Computed values

* C10H12Cl2N2Si (C2/c): r2SCAN+rVV10 energy above hull 236 meV/atom, cohesive energy 4.70 eV/atom, density 1.50 g/cm³
* BaYBi (I4/mmm): DFT (r2SCAN) density of states within about 0.2 eV of the Fermi level 1.314 states/eV per atom
* Ba3Al2Sb4 (Pnnm), temperature: 900, bands: hse06, carriers: holes, doping: 19: phonons at Γ and the response to a field (r2SCAN) static permittivity, as AMSET was given it 15.8, polar phonon's effective energy 18 meV
* F-43m CdTe(100) on P21/c TaON(11-1): r2SCAN+rVV10 work of separation 0.446 J/m², shortest distance across 2.34 Å, interface dipole 0.347 eV
* a-La₂₀Al₂₀O₆₀, substitutional C on the O site (C_{O}), mean over sites: hybrid DFT (HSE06) (remark: this method missed its lab check; a learned potential made the glass) vertical level above valence band (charge -2 to -1) 2.76 eV, vertical level below conduction band (charge -2 to -1) 2.50 eV
* Hf₅MoNi₄ (P4/mmm), on the lattice of Hf5MoRu4: DFT (r2SCAN) calculated band gap 0.00 eV
* epsilon-Ag₃Sn, isolated Ca solute atom: DFT (r2SCAN) (remark: it replaces Ag; with a chemical potential of 0.0 eV for the replaced atom) heat of solution from its element -0.85 eV
* RbAcSnSe₃ (P2₁/m), Mössbauer signal from 119Sn nuclei: r2SCAN+rVV10 isomer shift against CaSnO3 or SnO2 (Sn) 2.89 mm/s, quadrupole splitting (Sn) 0.98 mm/s, field gradient Vzz (Sn) -11.8 ×10²¹ V/m², field gradient's asymmetry (Sn) 0.09
* Cu₂AlSe₂S (Cc): DFT (r2SCAN) rms displacement along one axis at 0 K (Cu) 0.050 Å, rms displacement along one axis at 0 K (Al) 0.053 Å, rms displacement along one axis at 0 K (Se) 0.043 Å, rms displacement along one axis at 0 K (S) 0.050 Å
* La2YBi3 (Immm): r2SCAN+rVV10 permittivity at 633 nm (ε1) 11, permittivity at 633 nm (ε2) 11
* Y5Si3 on Si(111), with segregated Te: DFT (r2SCAN) interface energy -0.21 J/m²
* ordered CdTe₀.₇₅S₀.₂₅ (Pmn2₁), substitutional F on the Te site (F_{Te}), site 2a at 0 0.16 0.62, in the growth that favours it most: r2SCAN+rVV10 with HSE06 band edges formation energy with Fermi level in mid gap 1.19 eV
* Y₆PTe₃S₂ (C2/m): r2SCAN+rVV10 band centre from the Fermi level (filled shells, Te 5p) -4.00 eV, electrons per atom (filled shells, S 3p) 4.6, band centre from the Fermi level (filled shells, S 3p) -5.51 eV
* Pa₉O₂N₁₄ (P3̄): DFT (r2SCAN) electrons per atom (filled shells, N 2p) 3.7, band centre from the Fermi level (filled shells, N 2p) -1.83 eV
* CoZn (P4/mmm): r2SCAN with spin-orbit coupling, self-consistent self-consistent anisotropy constant K in r2SCAN -2.00 MJ/m³, self-consistent anisotropy energy per magnetic atom in r2SCAN -0.300 meV
* Ba5AgIn4 (P4/mmm): DFT (r2SCAN) colour CIELAB (L*) 82, colour CIELAB (a*) -3, colour CIELAB (b*) 3, colour CIELAB (C*) 4
* orthorhombic-I HfO2 (Pbca): DFT (r2SCAN) formation energy -3.79 eV per atom [lab value: HfO2 (monoclinic, P21/c): formation enthalpy -1140 kJ/mol (298 K)]
* NaCa₄(BO₃)₃ (Ama2): DFT (r2SCAN) elastic constant (C11) 186 GPa, elastic constant (C12) 68.5 GPa, elastic constant (C13) 71.6 GPa, elastic constant (C22) 137 GPa, elastic constant (C23) 52.7 GPa, elastic constant (C33) 185 GPa
* Ca2TiTaO6 (P21/m): r2SCAN+U field gradient Vzz (Ti) 4.22 ×10²¹ V/m², field gradient's asymmetry (Ti) 0.49, quadrupole coupling size (Ti) 25.2 MHz, highest NQR line (Ti) 5.26 MHz, field gradient Vzz (Ta) 18.8 ×10²¹ V/m², field gradient's asymmetry (Ta) 0.15
* Mg5Te4S (I-4m2): r2SCAN+rVV10 shear modulus 14 GPa, Young's modulus 38 GPa
* SrPd₃Hf₄O₁₂ (Im3̄): DFT (r2SCAN) bulk over shear modulus 2.18, longitudinal sound speed 6.23 km/s, transverse sound speed 3.33 km/s, mean sound speed 3.72 km/s, Debye temperature 482 K, minimum lattice thermal conductivity 1.4 W/(m K)
* TmNiGe₃ (Cmmm): DFT (r2SCAN) resistivity at 300 K (a) 20 μΩ cm, resistivity at 300 K (b) 93 μΩ cm, resistivity at 300 K (c) 25 μΩ cm
* Zn₄B₆O₁₂Se (I4̄3m): hybrid DFT (HSE06) calculated band gap 6.20 eV [lab value: band gap 4.42 eV (optical)]
* BaPdSi₂ (Cmcm): DFT (r2SCAN) formation energy -0.55 eV per atom
* HfRhCuAl (F-43m), (110) surface, 8.8 Å film: optPBE-vdW density of states within about 0.2 eV of the Fermi level 0.575 states/eV per atom
* LiAg₂Sb (Pmmn): G₀W₀@r2SCAN lifetime of electrons at 2 eV by G0W0 15.3 fs, inelastic mean free path of electrons at 2 eV by G0W0 12.5 nm, inelastic mean free path of electrons at 5 eV by G0W0 2.5 nm, lifetime of holes at 2 eV by G0W0 14.7 fs, inelastic mean free path of holes at 2 eV by G0W0 10.1 nm
* LaNiGa (C2/m): DFT (r2SCAN) (remark: metallic, and in good metals electrons carry most of the heat) electronic thermal conductivity by Wiedemann Franz at 300 K 14 W/(m K), bulk over shear modulus 2.17, longitudinal sound speed 3.84 km/s, transverse sound speed 2.05 km/s, mean sound speed 2.29 km/s, Debye temperature 249 K, minimum lattice thermal conductivity 0.59 W/(m K)
* Ca₄Rh₂Ag (I4/mmm): DFT (r2SCAN) shear modulus 23.3 GPa, Young's modulus 60.8 GPa, Poisson ratio 0.30, density 4.63 g/cm³, hydrostatic bulk modulus 51.3 GPa, universal anisotropy index 0.47
* In6NP4As (P3m1), Ge substituting for In (site 2 of 6), 1 in 18: vdW-DF3-opt2 (remark: doubtful: it includes the strain energy of another functional's geometry) substitution energy 0.61 eV
* AlW2MoO8 (P2/c): r2SCAN+U shear modulus 91.3 GPa, Young's modulus 240 GPa, Poisson ratio 0.32, density 7.91 g/cm³, hydrostatic bulk modulus 214 GPa, universal anisotropy index 0.39
* Y₄Ni₃MnO₁₂ (P1̄): hybrid DFT (HSE06) sizes of the largest moments within atomic spheres (Mn) 2.70 μB, sizes of the largest moments within atomic spheres (Ni) 1.64 μB
* rock-salt CaTe (Fm-3m): revTPSS elastic constant C33 87.7 GPa, elastic constant C44 18.8 GPa, elastic constant C66 18.8 GPa